DFT results

compound; symmetry; measured; functional; volume [Å³ per atom]
Sr2CdAs2; Cmc21; volume = 28.52 Å³/atom (150 K, diffraction); r²SCAN+rVV10; 29
PbGa; R3̄m, #166; -; optB86b-vdW; 26
CsNa₂Zn₃Sb₃; P6̄2m, #189; -; HSEsol; 30
Li₇RhPbSi; Amm2, #38; -; r2SCAN; 16
Ge2As2S; Cc; -; r²SCAN+rVV10; 23
CaZn₂₅S₂₆; R3, #146; -; r2SCAN; 20
Cs₂InAlF₆; Fm3̄m, #225; -; r2SCAN; 18
tetragonal CaTiO₃; I4/mcm, #140; volume = 11.76 Å³/atom (298 K, diffraction); PET-OMAD-S+D3(BJ) (machine-learned potential); 11
rock-salt SrSe; Fm3̄m, #225; volume = 30.23 Å³/atom (diffraction); LDA; 29
RbPt2Ge2; I4/mmm; -; r2SCAN; 24
CsLaCdTe₃; Cmcm, #63; volume = 39.28 Å³/atom (293 K, diffraction); r²SCAN+rVV10; 39
HfTi; P4/mmm; -; LAK; 21
WBeSi; Cmcm; -; r2SCAN; 12
K₂NaBN₂; C2/m, #12; -; HSE06; 17
ZrWGe₂; P6̄m2, #187; -; r²SCAN+rVV10; 18
Li₅Cd₂; R3̄m, #166; -; PW91; 18